{"compound": "dipotassium hexachlororuthenate (K₂RuCl₆)", "space_group": "C2/m", "system": "(001) surface", "method": "DFT-r2SCAN", "surface formation energy [J/m2]": 0.09}
{"compound": "beryllium sulphate (BeSO₄)", "space_group": "I4̄", "method": "MS2", "a [angstrom]": 4.498, "lattice constant c [angstrom]": 6.886, "measured": "a = 4.49, c = 6.9 Å (diffraction)"}
{"compound": "BaRu2Ga2C", "space_group": "P4/mmm", "method": "DFT-r2SCAN", "modulus of elasticity in shear [GPa]": 81.8, "modulus of elasticity in tension [GPa]": 196, "Poisson's ratio": 0.20, "crystallographic density Dx [g/cm^3]": 7.82, "B [GPa]": 90.7, "AU": 0.96}
{"compound": "Cu₃AsS₄", "space_group": "Amm2", "method": "PET-OMat-S (machine-learned potential)", "volume per atom [Å3/atom]": 18.9, "measured": "Cu3AsS4 (Pmn21): volume 18.27 Å³/atom (diffraction)"}
{"compound": "Al₂NP", "space_group": "Pmn2₁", "system": "+2% biaxial strain in the (001) plane", "method": "PET-MAD-S 1.6 (machine-learned potential)", "average κL at 300 K [W/mK]": 28.19, "orientation-averaged phonon thermal conductivity at 300 K for isotopically pure material [W/mK]": 28.20}
{"compound": "Hf2TiS6", "space_group": "C2/m", "system": "interstitial Hf", "method": "r2SCAN+rVV10 with HSE06 band edges", "remark": "further charges may be stable", "transition level ε(+1/0) measured from the VBM [eV]": 1.30, "transition level ε(+1/0) measured down from the CBM [eV]": 0.00}
{"compound": "NaTlTe₂", "space_group": "R3̄m", "method": "revTPSS", "density of states within about 0.2 eV of the Fermi energy [states/eV per atom]": 0.477, "Fermi-surface average of vF [10⁵ m/s]": 3.367}
{"compound": "Th₇Os₃", "space_group": "P6₃mc", "method": "DFT-r2SCAN", "modulus of elasticity in shear [GPa]": 27.0, "modulus of elasticity in tension [GPa]": 72.9, "Poisson's ratio": 0.35, "crystallographic density Dx [g/cm^3]": 13.2, "B [GPa]": 80.6, "AU": 0.08}
{"compound": "SrPuF5", "space_group": "C2/c", "method": "r2SCAN+U", "Pu-projected spin moment magnitude from a calculation with spin-orbit coupling [μB]": 4.29}
{"compound": "Ba₂MgP₂", "space_group": "Pnma", "method": "DFT-r2SCAN", "theoretical Eg [eV]": 1.21}
{"compound": "Sc₂GaAl", "space_group": "Pmma", "method": "DFT-PBEsol", "electron-phonon resistivity at 300 K [μΩ cm]": 21.7}
{"compound": "GaAtCl", "space_group": "C2/m", "method": "r2SCAN+rVV10 shifted to the HSE06 gap", "principal refractive index at 589 nm (axis inclined 51° to c)": 2.05, "refractive index n along [010] at λ = 589 nm": 2.50, "n (λ = 589 nm, E at 34° to a)": 2.51}
{"compound": "GaSn", "space_group": "Cmcm", "system": "119Sn Mössbauer spectroscopy", "method": "DFT-r2SCAN", "Sn Mössbauer isomer shift with respect to CaSnO₃ or SnO₂ [mm/s]": 2.51, "Mössbauer quadrupole splitting of tin [mm/s]": -0.76, "EFG tensor eigenvalue Vzz for Sn [×10²¹ V/m²]": 8.94, "EFG asymmetry parameter η at the Sn site": 0.44}
{"compound": "Mg₂TaRh₅B₂", "space_group": "P4/mbm", "method": "DFT-r2SCAN", "⟨q_Bader⟩(Mg) [e]": 1.64, "⟨q_Bader⟩(Ta) [e]": 1.37, "⟨q_Bader⟩(Rh) [e]": -0.89, "⟨q_Bader⟩(B) [e]": -0.09}
{"compound": "FrCsPtH2", "space_group": "P4/nmm", "method": "DFT-r2SCAN", "total-energy difference E − E(ordered P4/mmm) [meV atom⁻¹]": -0.605}
{"compound": "MgNiSn₄", "space_group": "I4/mcm", "method": "DFT-r2SCAN", "Ni 3d partial density of states at the Fermi level per eV per Ni atom": 0.40, "Sn 5s partial density of states at the Fermi level per eV per Sn atom": 0.080, "Sn 5p partial density of states at the Fermi level per eV per Sn atom": 0.30}
{"compound": "Pd₆Sb₂Se", "space_group": "P6̄2m", "method": "DFT-r2SCAN", "mean Bader atomic volume of palladium [Å³]": 16.7, "mean Bader atomic volume of antimony [Å³]": 17.8, "mean Bader atomic volume of selenium [Å³]": 17.1}
{"compound": "Ca₂MgWN₄", "space_group": "Pmn2₁", "method": "DFT-r2SCAN", "remark": "elastically unstable", "elastic stiffness C44 [GPa]": 59.4, "elastic stiffness C55 [GPa]": 49.8, "elastic stiffness C66 [GPa]": -0.9}
{"compound": "RbMgAsCl₆", "space_group": "P312", "method": "r2SCAN+SOC", "volume per atom [Å3/atom]": 30.0}
{"compound": "R-3m Bi(01-15) on Fm-3m CaTe(100)", "method": "r2SCAN+rVV10", "remark": "this method failed a lab check: work of separation", "W_sep [J/m2]": 0.34}
{"compound": "In2(CN2)3", "space_group": "C2/m", "method": "r2SCAN+rVV10", "bulk elastic modulus [GPa]": 67}
{"compound": "Y₂CBr₂", "space_group": "R3̄m", "method": "r2SCAN+rVV10", "conduction-band density-of-states effective mass [m₀]": 2.5, "effective density of states for electrons at T = 300 K [per cm³]": 1e+20, "energy separation to the next conduction band [eV]": 3.07, "valence-band hole effective mass [m₀]": 2.0, "density-of-states mass md* for holes [m₀]": 5.5, "effective DOS Nv (T = 300 K) [per cm³]": 3.2e+20}
{"compound": "EuGe2-type barium silicide", "method": "DFT-PBEsol", "density of states within about 0.4 eV of the Fermi energy [states/eV per atom]": 0.370}
{"compound": "Ag₃Mg₂SbO₆", "space_group": "P3₁12", "method": "DFT-r2SCAN", "electron effective mass m* [m₀]": 0.45}